DFT results

Crystal  Space group  Case  Theory  Remark  Result  expt.
tetragonal Pd5AlSb  P4/mmm, No. 123  -  r2SCAN  -  intraband plasma frequency 4.42 eV; rms band velocity at the Fermi level 6.82 ×10⁵ m/s; ρ·λ 18.6 ×10⁻¹⁶ Ω m²; lowest plasma frequency ω_p 4.26 eV; maximum Drude plasma frequency 4.50 eV; best-axis ρλ 17.5 ×10⁻¹⁶ Ω m²  -
hexagonal NaLiCO3 (lithium sodium carbonate)  P-62m, No. 189  N replacing O (5-fold site), 1 out of 18  MACE-MPA-0 (machine-learned potential)  -  substitution energy E_sub 4.34 eV  -
InGeF3  Cm  -  r2SCAN+rVV10  -  principal component of the electric field gradient at the indium site -10.2 ×10²¹ V/m²; η_Q(In) 0.39; magnitude of e²qQ/h at the In site 190 MHz; highest zero-field quadrupole resonance frequency of the In nuclei 31.3 MHz; principal component of the electric field gradient at the germanium site -18.6 ×10²¹ V/m²; η_Q(Ge) 0.13  -
hexagonal Ru2B3  P63/mmc, No. 194  -  r2SCAN  -  average linear TEC at T = 1000 K 7.1 ppm/K; average linear TEC at T = 1300 K 7.2 ppm/K  -
In2VO4(AsO4)  Pmma  -  HSE06  -  theoretical direct band gap 4.10 eV  -
Rb2Cr(SO4)2·6H2O  P21/c  -  r2SCAN+U  -  closest H–O contact distance 0.98 angstrom; closest S–O contact distance 1.47 angstrom; closest Cr–O contact distance 2.04 angstrom; closest Rb–O contact distance 2.93 angstrom  -
trigonal lithium niobate  -  Ti at an interstitial site  DD-RSH-CAM  -  zero-phonon energy for hole capture at a centre of charge +3 3.93 eV; Franck–Condon shift for hole capture at charge +3 1.31 eV; mean phonon energy of the q → q + 1 hole-capture transition with q = +3 78 meV; lower bound on the Huang–Rhys factor S for hole capture in charge state +3 16.8; classical activation barrier to radiationless hole capture at a centre of charge +3 1.31 eV; E_em (radiative h⁺ capture, initial charge +3) 2.62 eV  -
RbTlCoI4  P21/m  -  r2SCAN+U+rVV10  -  n(Rb 4p) per atom summed over filled states 6.0; centroid of the occupied Rb 4p PDOS (E_VBM = 0) -9.90 eV; n(Tl 6s) per atom summed over filled states 2.0; centroid of the occupied Tl 6s PDOS (E_VBM = 0) -3.87 eV; n(Tl 6p) per atom summed over filled states 0.9; n(Co 3d) per atom summed over filled states 7.4  -
tetragonal ZrPt2  I4/mmm, No. 139  -  PBEsol  -  formation energy per atom -0.99 eV/atom  -
As2Se3  C2/m  -1.5% uniaxial strain along [010]  rVV10  -  atomic volume 25.0 Å³/atom  unstrained As2Se3 (C2/m): volume = 23.13 Å³/atom (diffraction)
Mg3Ga  P-6m2  (11-20) surface, 7.9 Å film  PBEsol  doubtful  DOS near E_F (about ±0.2 eV) 0.372 states/eV per atom  -
triclinic MnOs2O8  P-1, No. 2  -  r2SCAN+rVV10  -  energy above the convex hull 147 meV atom⁻¹; atomisation energy per atom 5.16 eV/atom; theoretical density 6.72 g/cm3; formation energy E_f calculated with spin–orbit coupling (SOC) -1.207 eV/atom  -
Sr2Au6InAl  C2/m  -  r2SCAN  -  resistivity × MFP, worst axis 30.9 ×10⁻¹⁶ Ω m²  -
tetragonal Be(H2PO2)2 (beryllium hypophosphite)  P41212, No. 92  conduction electrons  HSE06 + spin-orbit coupling  -  Seebeck coefficient (1e+18 cm⁻³ doping, 300 K) -620 μV K⁻¹; Seebeck coefficient (1e+19 cm⁻³ doping, 300 K) -423 μV K⁻¹; Seebeck coefficient (1e+20 cm⁻³ doping, 300 K) -236 μV K⁻¹  -
rhombohedral Al2CS (0001) surface  R-3m, No. 166  -  r2SCAN  -  surface ionization potential 5.84 eV  -
rhombohedral Cu4Zr7S16  R3m, No. 160  -  r2SCAN + spin-orbit coupling  -  spin-splitting energy ΔE (VB) 0.00 meV; magnitude of the conduction-band spin splitting 0.00 meV  -
cubic Mg2Hg2SF6  Fd-3m, No. 227  -  r2SCAN shifted to the HSE06 gap  -  energy at which direct absorption first reaches 10 per micrometre 5.66 eV; linear absorption coefficient (direct transitions, 589 nm) 0.00 per μm; ideal solar cell efficiency η (thickness L = 0.5 μm, direct absorption) 0.0 %  -
monoclinic BaAgBiSe3  P21/m, No. 11  -  r2SCAN  -  conduction-band effective mass 0.31 m0  -
monoclinic Na2CuFeO4  P2/m, No. 10  -  r2SCAN+U  -  largest atomic magnetic moment 3.71 Bohr magnetons; magnetization 0.00 T; magnitude of the spin polarisation of the Fermi-level density of states 0.00 %; magnetic energy difference ΔE = E_other − E_FM (lowest-energy other order) -9 meV per magnetic atom  -
alpha-lithium nitride  -  -  r2SCAN  -  electron DOS effective mass 0.37 m0; N_c at 300 K 5.7e+18 cm⁻³; hole effective mass 1.5 m0; m*_DOS,h 2.9 m0; effective valence band density of states (300 K) 1.2e+20 cm⁻³; energy separation ΔE to the next valence band 0.00 eV  -
orthorhombic V5Ru  Cmmm, No. 65  -  PET-OMAD-S (machine-learned potential)  -  incompressibility 204 GPa  -
orthorhombic Ag2MgInF7 (011) surface  Imma, No. 74  a half-occupied layer of F termination above F and F, from the bulk band edges  HSE06  -  surface ionization potential 7.91 eV  -
1T-zirconium disulfide  P-3m1, No. 164  Nb replacing Zr, in the growth regime where the defect forms most readily  r2SCAN+rVV10 with HSE06 band edges  -  formation energy (charge +1, Fermi level at VBM) -0.35 eV; formation energy (charge 0, Fermi level at VBM) 0.77 eV; formation energy (charge -1, Fermi level at VBM) 2.17 eV  -
Zr2PdAu  P4/mmm  -  r2SCAN  -  principal component of the electric field gradient at the zirconium site 2.15 ×10²¹ V/m²; magnitude of e²qQ/h at the Zr site 9.16 MHz; highest zero-field quadrupole resonance frequency of the Zr nuclei 2.71 MHz; principal component of the electric field gradient at the palladium site -1.36 ×10²¹ V/m²; η_Q(Pd) 0.00  -